LaZr$_{2}$Ir$_{2}$(100) surface [I4/mmm], 6.8 Å slab | r²SCAN | calculated band gap: 0.00 eV
Cr2NiRh5 [I4/mmm] | r²SCAN with spin–orbit coupling | magnetic anisotropy constant: 0.69 MJ/m³ | magnetic anisotropy energy: 0.15 meV per magnetic atom | magnetic anisotropy field: 6.5 T | magnetic hardness parameter: 3.47 | bound on the energy product: 14 kJ/m³ | spin magnetisation: 0.27 T
Zr5GeSb3 [P63/mcm] | r²SCAN | superconducting gap: 0.038 meV | London penetration depth: 84 nm | coherence length: 1400 nm | Sommerfeld coefficient with phonon enhancement: 14 mJ/(K² mol of formula units) | states of both spins at Fermi level: 0.47 per eV per atom | plasma energy: 2.8 eV
BP(110) deposited on LaRhO$_{3}$(100) | r²SCAN+rVV10 | work of separation: 3.26 J/m² | shortest distance across: 1.42 Å | interface dipole: 1.29 eV
Mn$_{4}$O$_{7}$F [P1] | r²SCAN+U | states at the Fermi level per eV per atom of its element (Mn 3d): 0.047 | states at the Fermi level per eV per atom of its element (O 2p): 0.021 | states at the Fermi level per eV per atom of its element (F 2p): 0.015
WO3 [Pnma] | r²SCAN+rVV10 | volume: 12.2 Å³ per atom [experiment: WO3 (P21/c): volume 13.24 Å³/atom (diffraction)]
S [Cmcm] | vdW-DF3-opt1 | volume: 23.0 Å³ per atom [experiment: S (Fddd): volume 25.76 Å³/atom (298 K, diffraction)]
Pb4GeSn3 [P-43m] | rev-vdW-DF2 | lowest optical phonon at the zone centre (negative if imaginary): 12.28 cm⁻¹
YScO$_{3}$(001) deposited on Sb$_{2}$S$_{3}$(100) | r²SCAN+rVV10 | work of separation: 0.476 J/m² | shortest distance across: 2.14 Å | interface dipole: -0.503 eV
TeCl$_{3}$ [Cm] | optB88-vdW | lowest optical phonon at the zone centre (negative if imaginary): 41.92 cm⁻¹
K$_{2}$MgNp$_{3}$O$_{12}$ [C2/m] | r²SCAN | electron density of states mass: 28 m_e | effective density of conduction states at 300 K: 3.7e+21 per cm³ | distance to the next conduction band of its spin: 0.00 eV | distance to the conduction bottom of the other spin: 0.01 eV | hole density of states mass: 22 m_e | effective density of valence states at 300 K: 2.5e+21 per cm³
Fe$_{2}$Rh$_{4}$ZnGa [P4/mmm] | r²SCAN | energy of formation: -0.51 eV per atom
Sr$_{3}$Au$_{2}$Al$_{7}$ [C2/m], mercury substitutional on aluminum ($\mathrm{Hg_{Al}}$) (7-fold site), 1 out of 21 | HSE06 | density of states within about 0.4 eV of the Fermi level: 0.354 states/eV per atom
Sr$_{2}$Ga$_{2}$S$_{5}$ [P$\bar{3}$m1] | r²SCAN+rVV10 | lattice thermal conductivity along a at 300 K by the Boltzmann equation in r2SCAN: 6.76 W/(m K) | lattice thermal conductivity along b at 300 K by the Boltzmann equation in r2SCAN: 6.76 W/(m K) | lattice thermal conductivity along c at 300 K by the Boltzmann equation in r2SCAN: 1.37 W/(m K) | free path beyond which half of the heat is carried at 300 K by the Boltzmann equation in r2SCAN: 26.9 nm | mean lattice thermal conductivity with one isotope of each element at 300 K by the Boltzmann equation in r2SCAN: 5.01 W/(m K) | share of the heat-carrying phonons' scattering that is by four-phonon collisions at 300 K by the Boltzmann equation in r2SCAN: 8.5 %
MgMo3S4 [P-1], electrons | r²SCAN with spin–orbit coupling (remark: The undoped crystal's own electrons and holes change the coefficient by 10 μV/K or more up to 10¹⁸ per cm³ at 900 K, and the second set's often at heavier doping and lower temperature too. Those values hang on the gap, and on giving electrons and holes the same relaxation time. r2SCAN usually makes a gap too narrow. HSE06 gives these bands a gap of 1.89 eV) | Seebeck coefficient at 900 K (doping 1e+18 per cm³): -719 μV/K | Seebeck coefficient at 900 K (doping 1e+19 per cm³): -548 μV/K | Seebeck coefficient at 900 K (doping 1e+20 per cm³): -351 μV/K | Seebeck coefficient at 900 K (doping 1e+21 per cm³): -157 μV/K
YIr$_{3}$B [Pm$\bar{3}$m] | r²SCAN | mean Bader charge (Y): 1.82 e | mean Bader charge (Ir): -0.61 e | mean Bader charge (B): 0.02 e